Chlorine's electron affinity is 349 kJ/mol.

What is the electron affinity of argon? It is zero or negative, since the atom doesn't bind an extra electron.

Tables give the electron affinity of potassium as 48 kJ/mol.

What is the electron affinity of calcium? It is 2.4 kJ/mol.

Tables give the electron affinity of scandium as 17 kJ/mol.

Titanium's electron affinity is 7.3 kJ/mol.

Vanadium's electron affinity is 51 kJ/mol.

The measured electron affinity of chromium is 65 kJ/mol.

The electron affinity of manganese is not positive, as its atom forms no stable anion.

Iron's electron affinity is 15 kJ/mol.